Crystal  Space group  System  Method  Remark  Result  experimental value
orthorhombic trizirconium tetranitride  -  -  DFT-r2SCAN  -  energy of formation -1.7 eV per atom  -
AgC₄NH₃I  P1̄  -  r2SCAN+rVV10  -  bulk over shear modulus 3.36; longitudinal sound speed 2.44 km/s; transverse sound speed 1.13 km/s; mean sound speed 1.27 km/s; Debye temperature 157 K; minimum lattice thermal conductivity 0.45 W/(m K)  -
wolframite-type gallium orthotantalate  -  -  G0W0@r2SCAN, with spin-orbit coupling where it matters, at 300 K  -  density-of-states mass of the electrons by G0W0 1.60 mₑ  -
LiCaN₄  P4/mmm  -  r2SCAN, from the Fermi surface  -  mean plasma frequency 3.88 eV  -
Rb₂TaNbS₆  Imm2  -  SCAN+rVV10  -  mean electron mass 0.76 electron masses  -
manganese(III) arsenate  P2₁/c  -  r2SCAN+U  -  energy above hull 0.0 meV/atom; density 4.46 g/cm³  -
Ra3In2O6  I4/mmm  -  r2SCAN shifted to the HSE06 gap  -  refractive index at long wavelengths 2.03; electronic permittivity 4.13; refractive index at 589 nm 2.15; birefringence at long wavelengths 0.051; birefringence at 589 nm 0.077; onset of direct absorption at 1 per μm 2.49 eV  -
Cs₃Al₂Sb₃  P2₁/m  Cr-for-Al substitution  r2SCAN+rVV10 with HSE06 band edges  further charges may be stable  emission width at 300 K (hole capture at charge -1) 0.25 eV  -
GaCl₂I  C2/m  at 4.5 GPa  optPBE-vdW  -  volume 27 Å³ per atom  -
defect chalcopyrite cadmium aluminum sulfide  -  -  r2SCANh  -  calculated band gap 4.0 eV  optical gap 3.94 eV (assuming a direct transition, at 85 K, from optical transmittance and reflectance, on a single crystal)
Na2PdSe2  Immm  -  r2SCAN shifted to the HSE06 gap  -  calculated onset above band gap 0.92 eV; onset of direct absorption at 10 per μm 2.05 eV; efficiency of an ideal solar cell 0.5 μm thick by direct absorption 10.9 %  -
CsMg₄PAs₂  P4/mmm  -  r2SCAN+D3(BJ)  -  lowest optical phonon at the zone centre (negative if imaginary) 46.91 cm⁻¹; mean electronic relative permittivity 6.289; long-wavelength refractive index (mean over directions) 2.508  -
Co₂HfGe  Fm3̄m  -  DFT-r2SCAN  -  magnetisation 0.43 T; spin polarisation at Fermi level 100 %  -
Ca₃B₂S₆  C2/c  -  DFT-r2SCAN  -  energy above hull 35 meV/atom; cohesive energy 4.84 eV/atom; density 2.44 g/cm³  -
ordered Mg₀.₇₅Zn₀.₂₅O  Pmmm  Li-for-Mg substitution, site 1a at 0 0 0  r2SCAN with HSE06 band edges  further charges may be stable  transition level above valence band (0/-1) 0.79 eV; transition level below conduction band (0/-1) 4.09 eV  -
Pnma LaYO3(100) on Pmc21 ScAlN2(010) [wurtzite (10-10)]  -  -  r2SCAN+rVV10  -  work of separation 2.01 J/m²; shortest distance across 1.99 Å; interface dipole 0.601 eV  -
Zr₂PtSb₄  Cmcm  -  r2SCAN+rVV10  -  volume 23 Å³ per atom  -
AuGaI₂Br₂  P1  -  r2SCAN + SOC  -  valence spin splitting 19 meV; valence spin splitting coefficient α 0.22 eV Å; conduction spin splitting 21 meV; conduction spin splitting coefficient α 0.27 eV Å  -
YGG garnet  -  N-for-O substitution  DFT-HSE06  further charges may be stable  transition level above valence band (0/-1) 2.47 eV; transition level below conduction band (0/-1) 2.87 eV  -
cubic PbTe(100) on a tetragonal Si₃Ge(112) [diamond structure (110)] substrate, fit 2  -  -  r2SCAN+rVV10 with HSE06 band edges  -  valence offset (film less substrate) -0.351 eV; conduction offset (film less substrate) -0.791 eV  -
TaNbGe  Fmmm  -2% uniaxial strain along [001]  DFT-HSE06  -  lowest optical phonon at the zone centre (negative if imaginary) 22.04 cm⁻¹  -
KCuO  I4/mmm  -  DFT-r2SCAN  -  gap slope with pressure 39.2 meV/GPa; calculated gap slope with log volume -1.39 eV; calculated least direct gap slope with log volume -1.60 eV; hydrostatic bulk modulus 35.3 GPa  -
SrCaTi₂O₆  Pmc2₁  O vacancy defect, site 2b at 0.5 0.32 0.49  DD-RSH-CAM  further charges may be stable  transition level above valence band (+2/+1) 4.71 eV  -
Ti2V2Mn  I4/mmm  -  DFT-r2SCAN  -  bulk modulus 108 GPa  -
Ti₂Pd₈Sb  C2/m  -  DFT-r2SCAN  -  plasma frequency 3.07 eV; rms Fermi velocity 3.15 ×10⁵ m/s; resistivity times mean free path 18.1 ×10⁻¹⁶ Ω m²; lowest plasma frequency 2.40 eV; highest plasma frequency 3.69 eV; resistivity times mean free path along best axis 13.5 ×10⁻¹⁶ Ω m²  -
Cs₄MnFe₃O₈  P2₁2₁2  -  DFT-HSE06  -  volume 18 Å³ per atom  -
Rb₃In₂I₅  C2/m  -  DFT-PBEsol  -  calculated band gap 2.2 eV  -
RbNdP4O12  C2/c  -  DFT-r2SCAN  -  electron density of states mass 0.52 m_e; effective density of conduction states at 300 K 9.5e+18 per cm³; distance to the next conduction band 0.36 eV; hole mass 11 m_e; hole density of states mass 12 m_e; effective density of valence states at 300 K 1e+21 per cm³  -
HfSeTe  P3m1  -  HSE06+D3(BJ)  -  volume 26 Å³ per atom  -
Ba4Ta2WO12  R3m  -  DFT-r2SCAN  -  electron mass (in the ab plane) 1.1 m_e; electron mass (along c) 6.7 m_e  -
NaYbSiO₄  Pnma  -  DFT-r2SCAN  -  magnetisation 0.13 T  -
Pd₅Ag₂Si₃  Pm  -  DFT-r2SCAN  -  net moment 0.0 μB per atom  -